Computed values

In the lab, C6H8N6 (C2/c) shows a volume of 9.08 Å³/atom (173 K, diffraction).
Task: estimate the r2SCAN+rVV10 result for C6H8N6 in C2/c.
Answer: volume 8.6 Å³/atom

Task: estimate the r2SCAN meta-GGA result for Y3CoAl3 in C2/m.
Answer: states at the Fermi level per eV per atom of its element (Y 4d) 0.85, states at the Fermi level per eV per atom of its element (Co 3d) 0.57 and states at the Fermi level per eV per atom of its element (Al 3p) 0.34

Task: estimate the r2SCAN meta-GGA result for the (211) surface of FeCo4Ni4 in I4/mmm.
Answer: work function 4.47 eV

Q: What does HSE06 hybrid DFT give for SrMgCdBr6 in P-31c?
A: The calculated least direct gap is 4.69 eV, the calculated band gap with spin-orbit coupling is 4.54 eV and the calculated least direct gap with spin-orbit coupling is 4.54 eV.

Q: What does r2SCAN with HSE06 band edges give for a Mg self-interstitial (Mg(i)) in magnesium arsenide (Mg3As2) in Ia-3 (remark: further charges may be stable)?
A: The transition level above valence band (+2/+1) is 1.91 eV, the transition level below conduction band (+2/+1) is 0.14 eV, the transition level above valence band (+1/0) is 2.02 eV and the transition level below conduction band (+1/0) is 0.03 eV.

Q: What does r2SCAN + SOC give for CaV2O4 in Fddd?
A: The orbital moments (spins along b, V) is -0.039 μB and the orbital moments (spins along a, V) is -0.040 μB.

Task: estimate the r2SCAN+rVV10 with HSE06 band edges result for GaS(0001) on SrZn2P2(0001).
Answer: valence offset (film less substrate) -1.45 eV and conduction offset (film less substrate) -0.620 eV

As measured, Cu3V2O8 (phase not stated) has a band gap of 2.0 eV (indirect).
Q: What does r2SCAN+U give for pseudolyonsite (copper(II) orthovanadate)?
A: The calculated band gap is 1.89 eV.

Q: What does r2SCAN meta-GGA give for a dilute Sn solute in Pt7Cu in Fm-3m (remark: it replaces Cu; with a chemical potential of -0.66 eV for the replaced atom)?
A: The heat of solution from its element is -1.40 eV.

Task: estimate the r2SCAN+rVV10 result for Ba2Hf3S8 in C2/m.
Answer: density 5.07 g/cm³, energy above competing phases 54 meV/atom and cohesive energy 5.81 eV/atom

Q: What does r2SCAN meta-GGA give for Mn2NiZn9 in P-1?
A: The plasma frequency is 4.19 eV, the rms Fermi velocity is 5.55 ×10⁵ m/s, the resistivity times mean free path is 16.8 ×10⁻¹⁶ Ω m², the lowest plasma frequency is 3.85 eV, the highest plasma frequency is 4.54 eV and the resistivity times mean free path along best axis is 14.7 ×10⁻¹⁶ Ω m².

Task: estimate the r2SCAN+rVV10 result for VSbSe3 in Pnma (T = 300 K).
Answer: frequency below which heat is carried (50%) 36 cm-1 and frequency below which heat is carried (90%) 102 cm-1

Task: estimate the r2SCAN meta-GGA result for Li5InCl8 in F-43m.
Answer: field gradient Vzz (In) 0.00 ×10²¹ V/m²

Task: estimate the HSE06 + SOC result for electrons in chalcopyrite GaAlAs2 in I-42d.
Answer: Seebeck coefficient at 300 K (doping 1e+18 per cm³) -491 μV/K, Seebeck coefficient at 300 K (doping 1e+19 per cm³) -296 μV/K, Seebeck coefficient at 300 K (doping 1e+20 per cm³) -125 μV/K and Seebeck coefficient at 300 K (doping 1e+21 per cm³) -47 μV/K

Task: estimate the r2SCAN+rVV10 result for the TiN(100)/Cs2S3(110) interface.
Answer: shortest distance across 2.63 Å and interface dipole 0.929 eV

Task: estimate the MS-PBEl result for the NiAs-type cobalt(II) sulfide(10-10) surface (8.6 Å thick).
Answer: density of states within about 0.2 eV of the Fermi level 0.647 states/eV per atom

Q: What does HSE06 + SOC give for holes in Ba2ZnGe2OS6 in P-421m?
A: The highest power factor over relaxation time (300 K) is 14 ×10¹⁰ W/(m K² s) and the highest power factor over relaxation time (600 K) is 16 ×10¹⁰ W/(m K² s).

Q: What does r2SCAN+rVV10 give for Ag2AlAsSe4 in I-4?
A: The quadrupole coupling size (As) is 5.75 MHz, the highest NQR line (As) is 2.88 MHz, the field gradient Vzz (Se) is 15.5 ×10²¹ V/m² and the field gradient's asymmetry (Se) is 0.79.

Q: What does RPBE give for the NiIn3(31-3) surface in Cm (NSP calculation)?
A: The surface energy is 0.56 J/m2.

Q: What does r2SCAN meta-GGA give for Sr2Rh3 in Cmce?
A: The mean interband ε2 from 800 to 2500 nm is 38.

Task: estimate the r2SCAN+rVV10 with HSE06 band edges result for a vacancy on the H sublattice (V(H)) in C16H6O8Pb2 in C2/m (chemical potentials from equilibrium with the compound's decomposition products, position 8j, (x, y, z) = (0.09, 0.38, 0.72)).
Answer: formation energy with Fermi level in mid gap 2.14 eV

Q: What does r2SCAN meta-GGA give for Ru2AlP in Cmcm?
A: The interband ε2 (0.5 eV) is 32, the interband ε2 (0.75 eV) is 28, the interband ε2 (1 eV) is 20, the interband ε2 (1.25 eV) is 17, the interband ε2 (1.5 eV) is 18 and the interband ε2 (2 eV) is 17.

Q: What does r2SCAN meta-GGA give for LaScSn in I4/mmm?
A: The site moments (La) is 0.25 μB, the site moments (Sc) is 0.27 μB and the site moments (Sn) is -0.05 μB.

Q: What does r2SCAN+rVV10 give for copper aluminum diselenide (CuAlSe2) in P42/m?
A: The field gradient Vzz (Cu) is -10.2 ×10²¹ V/m², the field gradient's asymmetry (Cu) is 0.29, the quadrupole coupling size (Cu) is 54.4 MHz, the highest NQR line (Cu) is 27.6 MHz, the field gradient Vzz (Al) is -0.53 ×10²¹ V/m² and the field gradient's asymmetry (Al) is 0.00.

Q: What does r2SCAN + SOC give for holes in Ba3In2O5Se in P4/mmm (remark: The undoped crystal's own electrons and holes change the coefficient by 10 μV/K or more up to 10¹⁹ per cm³ at 900 K, and the second set's often at heavier doping and lower temperature too. Those values hang on the gap, and on giving electrons and holes the same relaxation time. r2SCAN usually makes a gap too narrow. HSE06 gives these bands a gap of 1.31 eV)?
A: The highest power factor over relaxation time (with a coefficient of at least 100 microvolt per K, 300 K) is 4.4 ×10¹⁰ W/(m K² s).

Task: estimate the r2SCAN meta-GGA result for the Pt3AgSn4(11-20) surface in P63/mmc.
Answer: surface energy 1.02 J/m2

Q: What does DFT-LDA give for TiRu2Ge in Fm-3m?
A: The lowest optical phonon at the zone centre (negative if imaginary) is 212.8 cm⁻¹.

Task: estimate the r2SCAN meta-GGA result for YRhIr2B2 in Cmmm.
Answer: field gradient Vzz (Y) 8.12 ×10²¹ V/m², field gradient's asymmetry (Y) 0.20, field gradient Vzz (Rh) 4.90 ×10²¹ V/m² and field gradient's asymmetry (B) 0.45

Task: estimate the HISS result for Pt2AuIn in P4/mmm (remark: without LO-TO splitting).
Answer: highest zone-center phonon frequency 173 cm-1

Q: What does r2SCAN meta-GGA give for SmCr2Si2 in P4/nmm?
A: The bulk modulus is 93 GPa.

Task: estimate the r2SCAN meta-GGA result for Sc2MgAu3 in P4/mmm.
Answer: field gradient Vzz (Mg) -0.26 ×10²¹ V/m², field gradient's asymmetry (Mg) 0.00, quadrupole coupling size (Mg) 1.25 MHz and highest NQR line (Mg) 0.376 MHz

Q: What does r2SCAN meta-GGA give for the NiPt(02-21) surface in R-3m?
A: The surface energy is 2.10 J/m2.